Simulation summary

cubic N1 O3 Sc4 (space group Pm-3m) | r2SCAN | volume 11.0 Å³/atom
CdZn3O4 (space group R-3m) | SevenNet-0+D3(BJ) (machine-learned potential) | volume 10.8 Å³/atom
triclinic Al1 Ga1 In2 Se4 (space group P1), +0.8% (001) biaxial strain | PET-MAD-S 1.6 (machine-learned potential) | volume 28.2 Å³/atom
Ca5Sn3Br (space group C2/m) | r2SCAN | volume 29.8 Å³/atom
hexagonal Hg1 K1 P1 Rb1 (space group P6₃mc) | rVV10 | volume 32.2 Å³/atom
monoclinic Sb1 Se2 Te3 Y6 (space group C2/m) | r2SCAN+rVV10 | volume 27.3 Å³/atom
tetragonal Ag1 Ga1 Se4 Zn2 (space group I-42m), under uniaxial strain of -1.2% in the [110] direction | HSE06 | volume 24.0 Å³/atom
tetragonal Hf1 Te1 V1 (space group P4/nmm) | r2SCAN | volume 22.9 Å³/atom
PrZr3F15 (space group R3m) | r2SCAN | volume 14.3 Å³/atom; vs experiment: volume 14.09 Å³/atom (293 K, diffraction)
tetragonal Mo2 V5 (space group I4/mmm) | HSE03 | volume 13.7 Å³/atom
cubic Fe13 Ge3 (space group Pm-3m) | r2SCAN | volume 12.0 Å³/atom
tetragonal Cu3 Ni4 (space group I4/mmm), +0.75% (001) biaxial strain | MACE-MPA-0 (machine-learned potential) | volume 11.4 Å³/atom
orthorhombic Co2 Ge1 Sn1 Zn2 (space group Amm2) | r2SCAN | volume 15.6 Å³/atom
tetragonal Au2 B1 O4 Sc1 (space group I-4) | PBEsol | volume 12.0 Å³/atom
rhombohedral B2 In1 Lu1 O6 (space group R-3) | PBEsol | volume 10.9 Å³/atom
monoclinic Mg(ClO₄)₂·2H₂O (space group C2/m) | r2SCAN+rVV10 | volume 10.7 Å³/atom
rhombohedral Ge3 Sn1 V4 (space group R3m) | HSE06 | volume 17.9 Å³/atom
CdI2-type SiS2 (space group P-3m1), -0.5% uniaxial strain along [11-20] | PBEsol+D3(BJ) | volume 16.9 Å³/atom; vs experiment: unstrained SiS2 (I-42d): volume 21.34 Å³/atom (diffraction)
CoW (space group Pm-3m) | LDA (remark: not the ground state; doubtful) | volume 12.6 Å³/atom
orthorhombic C1 Ge3 Si2 (space group Imm2), at 20 GPa | MS-B86bl | volume 15.5 Å³/atom
monoclinic Ir1 Ni6 Zn3 (space group P2₁/m) | r2SCAN | volume 11.5 Å³/atom
trigonal Ag1 Se2 Y1 (space group P-3m1) | LDA | volume 22.1 Å³/atom
V3CrPt12 (space group P4/mmm) | r2SCAN | volume 14.8 Å³/atom
C6H4Br2O2Te (space group Pc) | HSE06+D3 | volume 15.2 Å³/atom